Computed values

1. trigonal LaCr(PO4)2 (P-3): HSE computed band gap 5.40 eV
2. rhombohedral BiFO (R-3m): r²SCANh computed band gap 4.27 eV [measured: BiFO (matlockite (PbFCl) type, P4/nmm): band gap 3.6 eV]
3. hexagonal MgO (P6<sub>3</sub>/m): HSE computed band gap 4.89 eV [measured: MgO (Fm-3m): band gap 7.8 eV]
4. monoclinic AuF<sub>6</sub>Rb<sub>2</sub> (C2/m): HSE computed band gap 2.58 eV
5. trigonal GeO<sub>6</sub>Ti<sub>2</sub> (P-31m): G0W0 with spin-orbit coupling computed band gap 2.86 eV
6. orthorhombic Br<sub>3</sub>Cl (Amm2): HSE computed band gap 2.59 eV
7. monoclinic C<sub>6</sub>H<sub>8</sub>KNO<sub>4</sub> (C2/c): HSE computed band gap 4.12 eV
8. monoclinic ordered La<sub>2</sub>Se<sub>1.5</sub>S<sub>1.5</sub> (Pm), superlattice, 1/1 stacking: TPSSh computed band gap 1.33 eV
9. Ag<sub>0.25</sub>Cu<sub>0.75</sub>AlSe<sub>2</sub> (I-42d), randomly substituted solid solution: HSE computed band gap 2.23 eV
10. trigonal ordered Ge<sub>0.25</sub>Sn<sub>0.75</sub>S<sub>1.25</sub>Te<sub>0.75</sub> (P3m1), keeping the ZrSn<sub>3</sub>S<sub>5</sub>Te<sub>3</sub> lattice: HSE06+D3(BJ) computed band gap 0.00 eV
11. orthorhombic CrMn<sub>3</sub>Ni<sub>2</sub> (Amm2), biaxially strained by +1.6% in the (001) plane: GGA-PBEsol computed band gap 0.00 eV
12. orthorhombic MgPb<sub>2</sub>Sn<sub>2</sub>Te<sub>5</sub> (Imm2): HSE computed band gap 0.55 eV
13. monoclinic BS<sub>3</sub>Tl<sub>3</sub> (P2<sub>1</sub>/m): r²SCAN computed band gap 1.51 eV
14. monoclinic C<sub>28</sub>H<sub>16</sub>S<sub>2</sub> (P2<sub>1</sub>/c): SG4 computed band gap 1.81 eV
15. tetragonal Al<sub>3</sub>Co<sub>2</sub>Fe (P4/mmm): HISS computed band gap 0.00 eV
16. tetragonal Hf<sub>2</sub>InNb<sub>2</sub> (I4/mmm): HSE12+SOC computed band gap 0.00 eV
17. perovskite CaFeO<sub>3</sub> (Pnma): HSE computed band gap 0.00 eV
18. orthorhombic CuKS (Pnma): DD-r²SCANH with spin-orbit coupling computed band gap 3.88 eV
19. monoclinic Co<sub>4</sub>LaO<sub>12</sub>Sr<sub>3</sub> (Pm): HSE computed band gap 2.14 eV
20. Cs2Rb2KCuSb2 (R-3m), -2% biaxial strain in the (10-10) plane: GW (G₀W₀@r²SCAN) computed band gap 1.69 eV
21. μ-Co<sub>6</sub>Nb<sub>7</sub>: r²SCAN computed band gap 0.00 eV
22. orthorhombic AlBa<sub>2</sub>Ca (Imm2): r²SCAN computed band gap 0.00 eV
23. BeS (P42/mnm): TASK computed band gap 4.55 eV [measured: BeS (F-43m): band gap 5.5 eV]
24. Sr<sub>4</sub>Ir<sub>0.5</sub>Pd<sub>0.5</sub>O<sub>6</sub> (R-3c), randomly substituted solid solution: HSE computed band gap 1.52 eV
25. hexagonal NiP<sub>2</sub>W (P6<sub>3</sub>/mmc), (10-10) surface, film 8.6 angstroms in thickness: HSE computed band gap 0.00 eV
26. rhombohedral Ge<sub>2</sub>O<sub>9</sub>Ta<sub>2</sub> (R-3c): r²SCAN computed band gap 4.06 eV
27. monoclinic BiO<sub>8</sub>Sb<sub>2</sub>Y (P2/c): HSE computed band gap 4.09 eV
28. monoclinic FInO (P2<sub>1</sub>/c): r²SCAN+D4 (remark: doubtful) computed band gap 1.83 eV
29. VSTe (I212121), on the lattice of SnSTe: GGA-PBEsol computed band gap 0.00 eV
30. tetragonal Ba<sub>4</sub>Ca<sub>5</sub>Sr<sub>4</sub> (I4/m): r²SCAN computed band gap 0.00 eV
31. orthorhombic Br<sub>2</sub>Ce<sub>2</sub>NS (Pmc2<sub>1</sub>): HSE computed band gap 1.97 eV
32. rhombohedral CTa<sub>2</sub>Te<sub>2</sub> (R-3m): HSE03 computed band gap 0.00 eV